First-principles data

Formula; Space group; Case; Functional; Remark; Formation energy [eV/atom]; measured
Y2GaSbO7; Imma; -; DFT-r2SCAN; -; -2.82; -
iron trifluoride; R-3; -; r²SCAN+U; -; -2.52; FeF3 (R-3c): formation enthalpy -1042.3 kJ/mol, or -2.7007 eV/atom (298 K)
Sr2AgSb; Fm-3m; -; DFT-r2SCAN; -; -0.81; -
HfBeB; P63/mmc; -; DFT-r2SCAN; -; -0.65; -
Lu2Au2Cd; P4/mbm; no spin; DFT-r2SCAN; -; -0.78; -
Ba3SnS; Pnma; -; r²SCAN+rVV10; -; -1.41; -
RbTi2N3; P-3m1; -; DFT-r2SCAN; -; -1.33; -
Sb3GaSe2Te4; Cm; -; PET-OMat-S (machine-learned potential); doubtful: it includes the strain energy of another functional's geometry; -0.17; -
Rb2AgInBr6; R-3; -; r²SCAN+rVV10; -; -1.31; -
rhombohedral perovskite lanthanum chromium oxide; -; -; r²SCAN+U+rVV10; -; -3.22; LaCrO3 (Pnma): formation enthalpy -1536 kJ/mol (298.15 K, from solid-state cell emf measured at 875-1175 K)
CrVTeBr3; Pmc21; -; r²SCAN+U+rVV10; -; -0.83; -
PbZrO4; P-421m; -; DFT-r2SCAN; -; -2.32; -
NiMn2FeO6; R3; -; DFT-r2SCAN; -; -1.80; -
Na5Li4Ta3S12; I-42m; -; DFT-HSE06; -; -1.27; -
FeBr3; R-3c; -; r²SCAN+U+rVV10; -; -0.57; FeBr3 (R-3): formation enthalpy -265 kJ/mol (298 K)
monoclinic double perovskite Pb2NiOsO6; -; -; DFT-r2SCAN; -; -1.18; -